TiNiSi (F-43m)
functional: PET-OMat-S (machine-learned potential)
V/N: 14.5 A^3/atom
experiment: TiNiSi (Pnma): volume 13.19 Å³/atom (diffraction)